Calculated properties

Q: What does r2SCAN meta-GGA give for RhY4S3 [Cmmm]?
A: The energy above the hull (EAH) is 44 meV/atom, the atomisation energy per atom is 5.72 eV/atom, the DOS at the Fermi level is 0.61 per eV per atom, the bare electronic specific heat coefficient γ is 11.60 mJ/(mol K²) and the ρ is 5.24 g/cc.

Task: estimate the r2SCAN meta-GGA result for V2KSbO8 [Pnma].
Answer: phonon entropy at 50 K 24 J/(mol K), phonon entropy at 100 K 76 J/(mol K), phonon entropy at 200 K 174 J/(mol K), phonon entropy at 298 K 254 J/(mol K), phonon entropy at 600 K 427 J/(mol K) and phonon entropy at 1000 K 570 J/(mol K)

Task: estimate the r²SCAN+rVV10 result for CaF [P4/nmm].
Answer: energy above the hull (EAH) 45 meV/atom, atomisation energy per atom 4.72 eV/atom, DOS at the Fermi level 0.27 per eV per atom, bare electronic specific heat coefficient γ 1.26 mJ/(mol K²) and ρ 2.30 g/cc

Task: estimate the r2SCAN meta-GGA result for BiLa3O7 [Cmcm].
Answer: phonon entropy at 50 K 23 J/(mol K), phonon entropy at 100 K 78 J/(mol K), phonon entropy at 200 K 187 J/(mol K), phonon entropy at 298 K 272 J/(mol K), phonon entropy at 600 K 446 J/(mol K) and phonon entropy at 1000 K 582 J/(mol K)

Task: estimate the r²SCAN+U result for PdNiY2O6 [P2_1/c].
Answer: constant-volume heat capacity at 50 K 24 J/(mol K), constant-volume heat capacity at 100 K 76 J/(mol K), constant-volume heat capacity at 200 K 154 J/(mol K), constant-volume heat capacity at 298 K 195 J/(mol K), constant-volume heat capacity at 600 K 233 J/(mol K) and constant-volume heat capacity at 1000 K 243 J/(mol K)

Task: estimate the PBEsol+DMFT result for Mo3HfC2N2 [P3m1].
Answer: electronic specific-heat coefficient γ 6.976 mJ/(mol K²)

Task: estimate the r2SCAN meta-GGA result for Pb3Li14Cs2O14 [Immm].
Answer: constant-volume heat capacity at 50 K 89 J/(mol K), constant-volume heat capacity at 100 K 228 J/(mol K), constant-volume heat capacity at 200 K 488 J/(mol K), constant-volume heat capacity at 298 K 630 J/(mol K), constant-volume heat capacity at 600 K 766 J/(mol K) and constant-volume heat capacity at 1000 K 802 J/(mol K)

Task: estimate the r²SCAN, harmonic, at constant volume result for RhCa2 [Fm-3m].
Answer: C_V(298 K) from r2SCAN harmonic phonons 72.3 J/(mol K)

Q: What does r2SCAN meta-GGA give for Rh5Ba6O16 [Cmce]?
A: The energy above the hull (EAH) is 0.0 meV/atom, the atomisation energy per atom is 5.10 eV/atom, the DOS at the Fermi level is 0.25 per eV per atom, the bare electronic specific heat coefficient γ is 15.9 mJ/(mol K²) and the ρ is 6.67 g/cc.

Task: estimate the r2SCAN meta-GGA result for BaCd2Ge2 [I4/mmm].
Answer: constant-volume heat capacity at 50 K 65.5 J/(mol K), constant-volume heat capacity at 100 K 102.0 J/(mol K), constant-volume heat capacity at 200 K 118.0 J/(mol K), constant-volume heat capacity at 298 K 121.5 J/(mol K), constant-volume heat capacity at 600 K 124.0 J/(mol K) and constant-volume heat capacity at 1000 K 124.5 J/(mol K)

Task: estimate the r2SCAN meta-GGA result for SnAuPdLa [P6_3mc].
Answer: energy above the hull (EAH) 65 meV/atom, atomisation energy per atom 4.48 eV/atom, DOS at the Fermi level 0.80 per eV per atom, bare electronic specific heat coefficient γ 7.56 mJ/(mol K²), ρ 10.11 g/cc and ΔE_f with SOC -0.809 eV/atom

Task: estimate the r2SCAN meta-GGA result for PdAgAu2 [Fm-3m].
Answer: energy above the hull (EAH) 31 meV/atom, atomisation energy per atom 3.54 eV/atom, DOS at the Fermi level 0.27 per eV per atom, bare electronic specific heat coefficient γ 2.56 mJ/(mol K²), ρ 14.97 g/cc and ΔE_f with SOC -0.087 eV/atom

Task: estimate the r2SCAN meta-GGA result for Nb2ZrB6 [P6/mmm].
Answer: energy above the hull (EAH) 8 meV/atom, atomisation energy per atom 7.04 eV/atom, DOS at the Fermi level 0.25 per eV per atom, bare electronic specific heat coefficient γ 5.40 mJ/(mol K²) and ρ 6.60 g/cc

Q: What does r2SCAN meta-GGA give for Ni3CaGe2 [P6_3/mmc]?
A: The energy above the hull (EAH) is 0.0 meV/atom, the atomisation energy per atom is 4.44 eV/atom, the DOS at the Fermi level is 0.45 per eV per atom, the bare electronic specific heat coefficient γ is 6.36 mJ/(mol K²) and the ρ is 6.45 g/cc.

Q: What does r2SCAN meta-GGA give for AlMoHf [Pnma]?
A: The energy above the hull (EAH) is 57 meV/atom, the atomisation energy per atom is 5.50 eV/atom, the DOS at the Fermi level is 0.50 per eV per atom, the bare electronic specific heat coefficient γ is 3.54 mJ/(mol K²), the ρ is 9.45 g/cc and the ΔE_f with SOC is -0.309 eV/atom.

Task: estimate the r2SCAN meta-GGA result for Ir2NiYSi2 [Imma].
Answer: energy above the hull (EAH) 24 meV/atom, atomisation energy per atom 6.37 eV/atom, DOS at the Fermi level 0.31 per eV per atom, bare electronic specific heat coefficient γ 4.44 mJ/(mol K²), ρ 10.76 g/cc and ΔE_f with SOC -0.959 eV/atom

Q: What does PBEsol+DMFT give for Co3CaB2 [P6/mmm]?
A: The electronic specific-heat coefficient γ is 7.008 mJ/(mol K²).

Task: estimate the r2SCAN meta-GGA result for GaIrRh6 [P4/mmm].
Answer: energy above the hull (EAH) 10 meV/atom, atomisation energy per atom 5.51 eV/atom, DOS at the Fermi level 0.78 per eV per atom, bare electronic specific heat coefficient γ 14.72 mJ/(mol K²), ρ 13.22 g/cc and ΔE_f with SOC -0.187 eV/atom

Task: estimate the DFT-LDA result for LiAlGe [F-43m].
Answer: direction-averaged CLTE at 300 K 13.01 ppm/°C, Grüneisen γ(300 K) 1.188, molar heat capacity at constant pressure and 300 K 66.15 J/(mol K) and third-law entropy at 298.15 K 72.12 J/(mol K)

Q: What does PBEsol+DMFT give for Al4NiCuRh6 [I4/mmm] ((001) in-plane biaxial strain of +1.2%)?
A: The electronic specific-heat coefficient γ is 31.39 mJ/(mol K²).

Q: What does PBEsol+DMFT give for Ag2AuNi5 [Fmm2]?
A: The electronic specific-heat coefficient γ is 136.00 mJ/(mol K²).

Q: What does PBEsol+DMFT give for AlNiPt2Co2 [P4mm]?
A: The electronic specific-heat coefficient γ is 74.58 mJ/(mol K²).

Q: What does r2SCAN meta-GGA give for Sc5Pt2As [I4/mcm]?
A: The energy above the hull (EAH) is 86 meV/atom, the atomisation energy per atom is 5.39 eV/atom, the DOS at the Fermi level is 0.66 per eV per atom, the bare electronic specific heat coefficient γ is 12.48 mJ/(mol K²), the ρ is 7.15 g/cc and the ΔE_f with SOC is -1.097 eV/atom.

Task: estimate the r2SCAN meta-GGA result for SmSO5H [P2_1/c].
Answer: phonon entropy at 50 K 10.4 J/(mol K), phonon entropy at 100 K 36.8 J/(mol K), phonon entropy at 200 K 89.6 J/(mol K), phonon entropy at 298 K 134.4 J/(mol K), phonon entropy at 600 K 236.0 J/(mol K) and phonon entropy at 1000 K 324.8 J/(mol K)

Q: What does r2SCAN meta-GGA give for SnGaPt2 [P-6m2]?
A: The energy above the hull (EAH) is 35 meV/atom, the atomisation energy per atom is 4.99 eV/atom, the DOS at the Fermi level is 0.33 per eV per atom, the bare electronic specific heat coefficient γ is 3.16 mJ/(mol K²), the ρ is 12.84 g/cc and the ΔE_f with SOC is -0.588 eV/atom.

Task: estimate the PET-MAD, harmonic, at constant volume, on a structure that the potential relaxed and DFT didn't result for GeMoO5 [P-1].
Answer: harmonic heat capacity at 298 K by a learned potential 124.6 J/(mol K)

Task: estimate the r2SCAN meta-GGA result for MgP2 [Cmce].
Answer: constant-volume heat capacity at 50 K 10.8 J/(mol K), constant-volume heat capacity at 100 K 32.4 J/(mol K), constant-volume heat capacity at 200 K 56.1 J/(mol K), constant-volume heat capacity at 298 K 64.8 J/(mol K), constant-volume heat capacity at 600 K 72.0 J/(mol K) and constant-volume heat capacity at 1000 K 73.8 J/(mol K)

Task: estimate the DFT (PBEsol) result for Pd [Fm-3m].
Answer: direction-averaged CLTE at 300 K 10.37 ppm/°C, Grüneisen γ(300 K) 2.237, molar heat capacity at constant pressure and 300 K 25.60 J/(mol K) and third-law entropy at 298.15 K 35.90 J/(mol K)
Experimentally, it has a linear thermal expansion coefficient of 11.6 10⁻⁶/K (fcc), a Grüneisen parameter of 2.23 (derived from expansion, compressibility and heat capacity), a heat capacity of 26 J/(mol K) (300 K) and a standard entropy of 37.6 J/(mol K) (298.15 K, evaluated compilation).

Q: What does r²SCAN+rVV10 give for non-crystalline B20C63N17 (2.877 g/cc) (remark: a learned potential made the glass)?
A: The phonon entropy S_ph (T = 300 K) is 0.619 k_B per atom and the energy of zero-point motion is 158 meV/atom.

Task: estimate the r2SCAN meta-GGA result for SrMgAg2Au4 [R-3m].
Answer: energy above the hull (EAH) 97 meV/atom, atomisation energy per atom 3.25 eV/atom, DOS at the Fermi level 0.34 per eV per atom, bare electronic specific heat coefficient γ 6.40 mJ/(mol K²), ρ 11.14 g/cc and ΔE_f with SOC -0.374 eV/atom

Task: estimate the r2SCAN meta-GGA result for ZrMg [P4/nmm].
Answer: energy above the hull (EAH) 0.0 meV/atom, atomisation energy per atom 3.72 eV/atom, DOS at the Fermi level 0.59 per eV per atom, bare electronic specific heat coefficient γ 2.78 mJ/(mol K²) and ρ 4.17 g/cc

Task: estimate the PBEsol+DMFT result for VS [Pnma] ((010) in-plane biaxial strain of -1.6%).
Answer: electronic specific-heat coefficient γ 6.484 mJ/(mol K²)